TaRuN (P4/nmm); LDA; density of states within about 0.2 eV of the Fermi level: 0.706 states/eV per atom
Zn2GaSbN4 (Pc); r2SCAN; Debye mean of the sound speeds: 4.01 km/s; highest sound speed in any direction: 7.07 km/s; lowest sound speed in any direction: 3.28 km/s; acoustic impedance of a polycrystal: 41.4 MRayl; least lattice thermal conductivity at 300 K by Cahill's model: 1.18 W/(m K)
OsLaN2 (#123); r2SCAN; volume: 14.3 Å³/atom
MoScC2 (#166); isotropic Eliashberg theory in PBEsol; superconducting temperature by isotropic Eliashberg theory: 14.0 K
VTa2NbC4 (#123), on the lattice of HfTa2VC4; PBEsol; calculated band gap: 0.00 eV
CuLa2RbS6 (#44); r2SCAN+rVV10; density: 4.10 g/cm³; energy above competing phases: 35 meV/atom; cohesive energy: 4.77 eV/atom
BPO4 (#218); a fit to the RPA's screening (on r2SCAN's bands); inverse range of the screening: 1.37 Å⁻¹
MnLi2F4 (#65); r2SCAN+U (remark: the magnetic order is undecided); largest atomic moment: 4.21 μB; magnetisation: 0.75 T; lead of parallel spins over the best other order: 0.0 meV per magnetic atom
GaMgGe (#129); r2SCAN; spin polarisation of the current, negative for the minority spin: 0.0 %; lowest plasma frequency of any direction: 5.62 eV; highest plasma frequency of any direction: 8.02 eV; resistivity times mean free path: 10.2 10⁻¹⁶ Ω m²; resistivity times mean free path, along the best axis: 8.5 10⁻¹⁶ Ω m²; resistivity times mean free path, along the worst axis: 17.3 10⁻¹⁶ Ω m²
body-centered cubic Mo, -0.8% biaxial strain in the (001) plane; spline MEAM (force field); volume: 15.7 Å³/atom [lab value: unstrained Mo (Im-3m): volume 15.59 Å³/atom (diffraction)]
SnWNb4C4 (#187); r2SCAN; magnetic moment: 0.00 μB/atom
B1 SrSe, -3.6% biaxial strain in the (001) plane; PBEsol; lowest optical phonon at the zone centre (negative if imaginary): 117.0 cm⁻¹; mean lattice thermal conductivity at 300 K: 20.65 W/(m K); lattice thermal conductivity across the c axis at 300 K: 24.35 W/(m K); lattice thermal conductivity along the c axis at 300 K: 13.24 W/(m K); mean lattice thermal conductivity at 300 K with a single isotope of each element: 21.86 W/(m K)
NbLa2LiO6 (#14); an optimally tuned hybrid with spin-orbit coupling; calculated band gap: 5.57 eV
InTl2NaF6 (#146); PBE0; magnetic moment: 0.00 μB/atom
L12 Rh3Ti; BLYP (remark: doubtful: it includes the strain energy of another functional's geometry); formation energy: -0.57 eV/atom
CaLiAs (#189); r2SCAN; bulk modulus: 48 GPa